{"formula": "NaBBr4", "sg": "Cmcm", "xc": "rev-vdW-DF2", "density [g/cm³]": 3.41}
{"formula": "PdGa₂Br₈", "sg": "C2/m", "xc": "HSE06", "calculated band gap [eV]": 2.64}
{"formula": "LiMg₂AlO₄", "sg": "Fmmm", "xc": "HSE06", "calculated least direct gap [eV]": 7.22}
{"formula": "SiC: 4H-SiC with 3 C added, in charge state +1, structure 2cd7c0", "xc": "r2SCAN", "energy from the start [eV]": -1.87}
{"formula": "BaPd₂P₂", "sg": "I4/mmm", "xc": "r2SCAN+rVV10", "volume [Å³/atom]": 20.7}
{"formula": "RbOsP", "sg": "P4/nmm", "xc": "r2SCAN+rVV10", "volume [Å³/atom]": 29.9}
{"formula": "LuOBiS₂", "sg": "P4/nmm", "case": "ultrathin sheet, 1 layer", "xc": "r2SCAN+D3(BJ)", "cleavage energy [J/m2]": 0.59}
{"formula": "orthorhombic SrH₂", "experimental value": "density = 3.27 g/cm³ (distorted PbCl2 type), cohesive energy = 2.69 eV per atom", "xc": "r2SCAN", "density [g/cm³]": 3.34, "energy above competing phases [meV/atom]": -573, "cohesive energy [eV/atom]": 2.82}
{"formula": "Sc2GaAlO6", "sg": "Cm", "xc": "GLLB-SC", "calculated smallest direct gap [eV]": 6.514}
{"formula": "NbMo₂B₆", "sg": "P6/mmm", "xc": "r2SCAN", "density [g/cm³]": 7.26, "energy above competing phases [meV/atom]": 124, "cohesive energy [eV/atom]": 6.52, "states at Fermi level [per eV per atom]": 0.47}
{"formula": "Ga2Al4P3Sb3", "sg": "Pm", "xc": "PBEsol", "hole mass (harmonic mean over directions) [m_e]": 0.191, "shear modulus (Hill average) [GPa]": 36.51, "Young's modulus (Hill average) [GPa]": 92.40, "highest zone-centre vibration of the computed cell [cm⁻¹]": 413.5, "Poisson's ratio (Hill average)": 0.266, "Vickers hardness (empirical estimate) [GPa]": 5.513}
{"formula": "ZrBeAs₂", "sg": "P3m1", "xc": "HSE06", "density [g/cm³]": 5.49}
{"formula": "Li₄SbBr", "sg": "I4₁/a", "xc": "r2SCAN+rVV10", "density [g/cm³]": 2.74, "cohesive energy [eV/atom]": 2.77}
{"formula": "Mg5Po3Te2", "sg": "Cmc21", "xc": "r2SCAN+rVV10", "volume [Å³/atom]": 35.1}
{"formula": "MnAgAs", "sg": "P4/nmm", "xc": "r2SCAN+rVV10", "formation energy [eV/atom]": -0.20}
{"formula": "CaReO₃", "sg": "R3̄c", "xc": "r2SCAN", "density [g/cm³]": 7.73, "cohesive energy [eV/atom]": 5.92}
{"formula": "Li₅S₂Br", "sg": "P3m1", "xc": "time-dependent LDA", "main peak of electron energy loss by TDDFT [eV]": 16.7}
{"formula": "Hf₂WCN₂", "sg": "P3m1", "case": "on the lattice of Nb2WCN2", "xc": "PBEsol", "resistivity at 300 K [μΩ cm]": 34.5}
{"formula": "YCo4P3", "sg": "P4/mmm", "xc": "r2SCAN", "volume [Å³/atom]": 12.7}
{"formula": "NaNbWB₆", "sg": "R3m", "xc": "r2SCAN", "calculated band gap [eV]": 0.00}
{"formula": "In₃GaSe₃S", "sg": "Cm", "case": "ultrathin sheet, 2 layers", "xc": "PBE+D3(BJ)", "cleavage energy [J/m2]": 0.31}
{"formula": "GeSiAs₂Se₂", "sg": "Pnna", "xc": "r2SCAN, of the electrons alone, at long wavelengths", "birefringence": 0.465, "refractive index": 2.859}
{"formula": "HfNbC₂", "sg": "P4/mmm", "xc": "PBEsol", "density of states within about 0.2 eV of the Fermi level [states/eV per atom]": 0.297, "mean Fermi velocity [10⁵ m/s]": 7.097, "shear modulus (Hill average) [GPa]": 207.3, "Young's modulus (Hill average) [GPa]": 501.7, "elastic constant C11 [GPa]": 549.2, "elastic constant C12 [GPa]": 193.1}
{"formula": "Ti₂RuCu", "sg": "P4mm", "xc": "PET-OMat-S (machine-learned potential)", "formation energy [eV/atom]": -0.20}
{"formula": "Na₂MoO₄", "sg": "C2/c", "experimental value": "Na2MoO4 (Fd-3m): density = 3.5 g/cm³", "xc": "r2SCAN", "density [g/cm³]": 3.58, "cohesive energy [eV/atom]": 4.95}
{"formula": "CsTaF6", "sg": "R-3", "xc": "GW (G0W0@r2SCAN)", "calculated band gap [eV]": 11.26}
{"formula": "wurtzite SiGe", "sg": "P6₃mc", "experimental value": "Si0.5Ge0.5 (alloy, amorphous): optical gap = 1.43 eV (film, hydrogenated a-Si,Ge:H, about 50 at.% Ge, magnetron sputtered, Tauc plot)", "xc": "GW (G0W0@PBE)", "calculated band gap [eV]": 0.89}
{"formula": "LiMoS₂", "sg": "P1̄", "xc": "HSE06", "calculated band gap [eV]": 1.62}
{"formula": "Zn₂NBr", "sg": "Pna2₁", "experimental value": "band gap = 3.28 eV", "xc": "HSE06", "calculated band gap [eV]": 3.30}
{"formula": "Ni₃SiAs₅", "sg": "P2/m", "xc": "r2SCAN", "volume [Å³/atom]": 15.9}
{"formula": "HfMoC₂", "sg": "P4̄m2", "xc": "AM05", "formation energy [eV/atom]": 0.10}
{"formula": "ZrTe₂", "sg": "P3̄m1", "case": "ultrathin sheet, 1 layer", "xc": "PET-OMat-S (machine-learned potential)", "remark": "doubtful: it includes the strain energy of another functional's geometry", "formation energy [eV/atom]": -0.89}